First-principles data

## Ag2 Be1 Sn1 Te4 in I-42m
PET-OMat-S (machine-learned potential) results
atomic volume: 31.0 Å³/atom

## ordered Ba<sub>2</sub>Mg<sub>0.5</sub>Zn<sub>0.5</sub> in P4/mmm
hybrid DFT (HSE06) results
atomic volume: 47.7 Å³/atom

## Au1 Lu2 in Pnma
DFT (r2SCAN) results
atomic volume: 24.2 Å³/atom

## Ir8 Ru8 Sc6 Si7 in Fm-3m
DFT (r2SCAN) results
atomic volume: 15.2 Å³/atom

## C1 Cl1 N1 in I4mm, P = 1.5 GPa
r²SCAN+D3(BJ) results
atomic volume: 20.0 Å³/atom
lab value: C1 Cl1 N1 (Pmmn) at ambient pressure: volume 21.63 Å³/atom (diffraction)

## Ge4 Ni3 Pt2 in P3m1
r²SCAN+rVV10 results
atomic volume: 14.5 Å³/atom

## B6 Nb2 Sc1 in P6/mmm
r²SCAN+rVV10 results
atomic volume: 9.3 Å³/atom

## ordered Sc<sub>0.5</sub>In<sub>0.5</sub>N in P-4m2, 1:1 superlattice
DFT-PBEsol results
atomic volume: 14.8 Å³/atom

## B1 Cr2 Ga1 in P6<sub>3</sub>/mmc
DFT (r2SCAN) results
atomic volume: 11.5 Å³/atom

## Ca1 La3 Sn2 in Ibam
DFT (r2SCAN) results
atomic volume: 34.0 Å³/atom

## O60 Pb1 Ti24 Zn11 in Imm2
DFT (r2SCAN) results
atomic volume: 13.4 Å³/atom

## Ba12 Pd6 Sb1 in Im-3
DFT (r2SCAN) results
atomic volume: 38.8 Å³/atom

## wurtzite ZnTe in P63mc, -1.5% uniaxial strain along [11-20]
DFT-PBEsol results
atomic volume: 27.8 Å³/atom
lab value: unstrained ZnTe (P63mc): volume 27.59 Å³/atom (diffraction)

## Ge2 Mo1 Si2 Ta1 in C2/m
SOGGA results
atomic volume: 14.5 Å³/atom

## Bi1 F6 Ga1 in R-3, (11-20) in-plane biaxial strain of +1%
DFT (r2SCAN) results
atomic volume: 14.7 Å³/atom

## Cu2TiTe3 in Pmmn
r²SCAN+rVV10 results
atomic volume: 25.8 Å³/atom
lab value: Cu2TiTe3 (C2/m): volume 23.34 Å³/atom (diffraction)